Simulation summary

compound & space group & system & theory & remark & result & observed \\
\hline
ZnTe & F-43m & (110) surface, 13.1 Å film & HSE06@PBE & - & calculated Eg (direct) 2.328 eV & bulk ZnTe (F-43m): band gap 2.28 eV (298 K) \\
hexagonal ReB2 & - & - & r²SCAN & - & N(E) within ~0.2 eV of EF 0.196 states/eV per atom & - \\
CaZn2As2 & P-3m1, No. 164 & under 4 GPa & PBEsol & - & calculated band gap Eg 0.5 eV & - \\
YNi2 & Fd-3m & - & r²SCAN & - & elastic shear modulus 50.6 GPa; E-modulus 134 GPa & - \\
NiPdF4 & P21/c, No. 14 & - & r²SCAN & - & B0 128 GPa & - \\
LiSO3F & P1, No. 1 & - & r²SCAN & - & density 1.76 g/cc; signed distance to the hull of all other phases (positive above) 33 meV atom⁻¹; atomisation energy per atom 4.21 eV/atom & - \\
Na2CdF4 & I-42d, No. 122 & - & r²SCAN & - & formation energy -2.7 eV/atom & - \\
GaAl2AsS3 & Pmm2, No. 25 & - & r2SCAN+rVV10 with independent particles and HSE06's gap, at long wavelengths & - & long-wavelength birefringence in the independent-particle approximation 0.015; static refractive index in the independent-particle approximation 2.38 & - \\
NdY2O3Br3 & P4/nmm, No. 129 & - & r²SCAN & 4f moments left out & magnetic moment 0.0 μB/atom & - \\
CdZnSe2 & P3m1, No. 156 & - & SevenNet-0 (machine-learned potential) & without LO-TO splitting & ω_max(Γ) 189 cm^-1 & - \\
Cs2SrGe4 & I-4, No. 82 & - & r²SCAN & - & density 4.00 g/cc; signed distance to the hull of all other phases (positive above) 95 meV atom⁻¹; atomisation energy per atom 3.00 eV/atom & - \\
Lu2In & P63/mmc & - & r²SCAN & - & B0 64 GPa & - \\
SrAuP & P63/mmc, No. 194 & - & r²SCAN & - & magnetic moment 0.0 μB/atom & - \\
TiMoN & P3m1, No. 156 & - & r²SCAN & - & B0 247 GPa & - \\
Lu2HfO5 & P-1, No. 2 & - & r²SCAN & - & signed distance to the hull of all other phases (positive above) 15 meV atom⁻¹ & - \\
cubic Rb2S & - & - & PBEsol & - & ν (Hill average) 0.302; longitudinal sound velocity vl (polycrystalline) 3.083 km s⁻¹; vt (polycrystal) 1.640 km s⁻¹; Debye temperature ΘD from the average sound velocity 162.8 K & - \\
CeNi2 & I4/mmm, No. 139 & - & PBE & - & formation energy -0.3 eV/atom & - \\
PdP3 & Im-3 & - & PBEsol, quasi-harmonic to first order & - & PBEsol coefficient of linear thermal expansion (CLTE) at room temperature, averaged over the three axes 7.9 ppm/K; linear thermal expansivity α averaged from 300 K to 1000 K using the PBEsol functional 8.9 ppm/K; PBEsol Grüneisen parameter γ at room temperature 1.33; αV BT (300 K, PBEsol) 2.87 MPa/K & - \\
GdRhSnH2 & P63/mmc & - & r²SCAN & - & density 8.69 g/cc; atomisation energy per atom 4.12 eV/atom; electronic DOS g(EF) 0.40 per eV per atom & - \\
Cr3Si-type Mo3Ir & - & cell parameters taken from Nb3Ir & PBEsol & doubtful & N(E) within ~0.2 eV of EF 1.268 states/eV per atom & - \\
CsCl-type CsBr & Pm-3m & - & HSE06@PBE & - & calculated Eg (direct) 5.769 eV & band gap 7.3 eV (CsCl type, mostly low-temperature values) \\
Cs2KYBr6 & Fm-3m & - & G0W0 from r2SCAN & - & calculated difference between the direct and fundamental G0W0 band gaps without excitonic effects 0.00 eV & - \\
B2 PdCu & - & +2.4% equibiaxial strain in (001) & PBE & - & calculated band gap Eg 0.0 eV & unstrained PdCu (Pm-3m): band gap 0 eV (metallic, no gap) \\
β1-Cu3Al & Fm-3m, No. 225 & - & MACE-MPA-0 (machine-learned potential) & - & mean atomic volume 12 Å³/atom & - \\
Ba2ThP2S & P63/mmc, No. 194 & - & r2SCAN+rVV10 & - & density 5.43 g/cc; atomisation energy per atom 5.33 eV/atom & - \\
CsNaO & P21/c, No. 14 & - & r²SCAN & - & mean refractive index change per unit pressure 11.11 10⁻³ per GPa; maximum stress-optic coefficient 37.3 per TPa; max. AOFM for longitudinal acoustic waves 15.93 10⁻¹⁵ s³/kg; Brillouin figure (n⁷p²/ρv)_max 106.5 10⁻⁹ m² s/kg & - \\
ScInN2 & R-3m, No. 166 & - & LDA & - & calculated Eg (direct) 1.397 eV & - \\
zinc blende AlAs & F-43m, No. 216 & under uniaxial strain of -2.4% in the [110] direction & PET-OMAD-S (machine-learned potential) & - & mean atomic volume 23 Å³/atom & unstrained AlAs (F-43m): volume 22.67 Å³/atom (diffraction) \\
MgCdSe2 & P-4m2, No. 115 & - & PBEsol & - & B0 50 GPa & - \\
Be2TeSe & P-4m2, No. 115 & - & PET-OMAD-S (machine-learned potential) & - & isotropic shear modulus μ (Hill approximation) 42.48 GPa; Hill-averaged Young's modulus 105.2 GPa; highest Γ-point phonon frequency of the simulation cell 582.9 cm^-1; mixing energy relative to BeTe and BeSe in the F-43m structure 38.62 meV atom⁻¹; ν (Hill average) 0.238; longitudinal sound velocity vl (polycrystalline) 5.073 km s⁻¹ & - \\
FeSb2O6 & Immm, No. 71 & - & r2SCAN+U & the magnetic order is undecided & maximum magnetic moment on an individual atom 3.47 Bohr magnetons; μ0M 0.00 T; energy by which FM order is favored over the best competing order -1 meV per magnetic atom & - \\
face-centered cubic Re & - & - & PBEsol & - & mean atomic volume 15 Å³/atom & Re (P63/mmc): volume 14.71 Å³/atom (diffraction) \\